| Compound | Space group | System | Method | Atomic volume [Å3/atom] | measured |
|---|---|---|---|---|---|
| Ba3AgGa | C2/m | - | DFT-r2SCAN | 43.2 | - |
| CuTlTeSe3 | Cmcm | - | r²SCAN+rVV10 | 24.5 | - |
| Fr2MoAgBr6 | Fm-3m | - | optPBE-vdW | 33.9 | - |
| 3R-CuYO2 | - | -2% uniaxial strain along [11-20] | PET-MAD-S 1.6+D3(BJ) (machine-learned potential) | 15.0 | - |
| Tb2CeRb3S6 | C2/m | - | r²SCAN+rVV10 | 28.0 | - |
| CuAlxGa1−xSe2 (x = 0.5) | I-42d | random-alloy phase | DFT-r2SCAN | 21.7 | - |
| zinc-blende HgSe | F-43m | +1% biaxial strain in the (110) plane | SCAN | 29.4 | unstrained HgSe (F-43m): volume = 28.07 Å³/atom (diffraction) |
| zinc-blende GaSb | F-43m | - | HSEsol | 28.1 | - |
| MgTb2Se4 | Fd-3m | - | DFT-r2SCAN | 28.3 | - |
| HfSr2O4 | I4/mmm | at 15 GPa | MACE-MPA-0+D3(BJ) (machine-learned potential) | 13.9 | - |
| Mg2TaCu | I4/mmm | - | EAM (force field) | 18.5 | - |
| Sn3Si2 | I41/amd | - | DFT-r2SCAN | 28.6 | - |
| MgSiN2 | Cm | - | TPSS | 10.8 | - |
| Ga3CoYGe | I4mm | - | DFT-r2SCAN | 17.2 | - |
| HfZrRu2Sb2 | P-4m2 | -1.2% uniaxial strain along [110] | LAK | 21.5 | - |
| BaSb2O6 | P-31m | - | TM | 15.8 | volume = 15.59 Å³/atom (294 K, diffraction) |